Q: What does DFT-PBE give for tetragonal SrC₂ [I4/mmm, no. 139]?
A: The formation energy is -0.1 eV per atom.
Experiment gives it a formation enthalpy of -18 kcal/mol (298 K).

Q: What does DFT-r2SCAN give for RuCu₃La₄O₁₂ [P1̄, no. 2]?
A: The formation energy is -2.4 eV per atom.

Q: What does DFT-PBE give for GdNiZn [P-62m]?
A: The computed band gap is 0.0 eV.

Q: What does r²SCAN+rVV10 give for ThCl₃ [P6₃/mmc, no. 194]?
A: The computed band gap is 0.0 eV.

Q: What does DFT-r2SCAN give for FeRuP8 [C2]?
A: The computed band gap is 0.9 eV.

Q: What does DFT-PBE give for Rh₇MgH₂ [Fm3̄m, no. 225]?
A: The formation energy is -0.1 eV per atom.

Task: estimate the rev-vdW-DF2 result for Mo₄SSeTe₆ [Pm, no. 6] (uniaxial [010] strain of +0.75%).
Answer: lattice constant a 5.967 Å, lattice constant b 3.483 Å, lattice constant c 13.85 Å, density 7.274 g/cm³, mean distance to the nearest neighbour 2.606 Å and shortest distance from S to its first shell of neighbours 2.414 Å

Task: estimate the TASK result for BiCaCs [P4/nmm, no. 129].
Answer: computed excess of the least direct gap over the band gap in TASK 0.14 eV

Q: What does DFT-r2SCAN give for ilmenite-type SnMgO₃ [R3̄, no. 148]?
A: The mean electron effective mass is 0.33 electron masses.

Q: What does DFT-PBE give for ZnTe?
A: The volume is 29 Å³ per atom.
Experiment gives it a volume of 28.08 Å³/atom (diffraction).

Q: What does r²SCAN+rVV10 give for InSb₂Se₄Br [C2/m, no. 12]?
A: The density is 5.65 g/cm³, the energy above competing phases is -8 meV/atom and the cohesive energy is 3.07 eV/atom.

Q: What does PET-OMat-S (machine-learned potential) give for T2-Al₂MgC₂ (uniaxial [112̄0] strain of +1%)?
A: The volume is 12 Å³ per atom.
In experiments on unstrained Al2MgC2 (P-3m1), the volume is 11.49 Å³/atom (298 K, diffraction).

Q: What does vdW-DF2 give for Ba₂NCl [R3̄m, no. 166]?
A: The lowest optical phonon at the zone centre (negative if imaginary) is 68.22 cm⁻¹.

Task: estimate the DFT-HSE06 result for a sheet of HgPbTe₂ (parallel bilayer, Te-on-Te stacking) (remark: doubtful: the k-mesh, or the interpolation on it, may be too coarse).
Answer: ionization potential 5.3 eV

Task: estimate the r²SCAN, static, by perturbation theory result for In2GaAl5As8 [P-42m].
Answer: powder-averaged static d 39.83 pm/V and largest static d for like polarisations 54.42 pm/V

Task: estimate the DFT-r2SCAN result for α-AlH₃.
Answer: volume 8 Å³ per atom
Experimentally, AlH3 (Pnnm) has a volume of 9.52 Å³/atom (293 K, diffraction).